Computed values

Formula & Symmetry & System & Method & Result & measured \\
\hline
Pd₂MnIn & P4/mmm & - & r2SCAN & volume 16 Å3/atom & - \\
ordered Sn₀.₂Ge₀.₈Se & Immm & uniaxial strain ε = +2% along [001] & PBEsol & volume 23 Å3/atom & - \\
gadolinium chromate(V) (GdCrO₄) & I4₁22 & - & r2SCAN+U & Gd local moment 6.89 μ_B; Cr local moment 0.80 μ_B & GdCrO4 (I41/amd): ordered moment 6.8 μB (for Gd, 2 K, neutron powder diffraction), ordered moment 1 μB (for Cr, 2 K, neutron powder diffraction) \\
Cu₅AuGe & Cmmm & - & r2SCAN & theoretical VBM–CBM gap 0.0 eV & - \\
Nb₃TiC₄ & Cmmm & - & PBEsol & near-Fermi-level density of states (DOS, window half-width ≈ 0.2 eV) 0.351 states/eV per atom; polycrystalline shear modulus in the Voigt-Reuss-Hill approximation 214.3 GPa; Young's modulus (Voigt–Reuss–Hill average) 521.9 GPa; Poisson's ratio (Voigt–Reuss–Hill average) 0.217; longitudinal sound velocity vl (polycrystalline) 9.060 km s⁻¹; vt (polycrystal) 5.444 km s⁻¹ & - \\
NbNi₂Si₂ & Fmmm & - & vdW-DF-C09 & near-Fermi-level density of states (DOS, window half-width ≈ 0.4 eV) 0.578 states/eV per atom & - \\
PrScGe & I4/mmm & - & r2SCAN & occupation n_4p per Ge atom 3.3; centre of gravity of the occupied Ge 4p states with respect to the Fermi energy -2.01 eV & - \\
C₁₅H₁₈N₂O₄S & P1̄ & - & r2SCAN+SOC & spin splitting ΔEVB 0.00 meV; valence-band spin-splitting constant 0.00 eV Å; spin splitting ΔCB 0.00 meV; spin-splitting parameter α of the conduction band 0.00 eV Å & - \\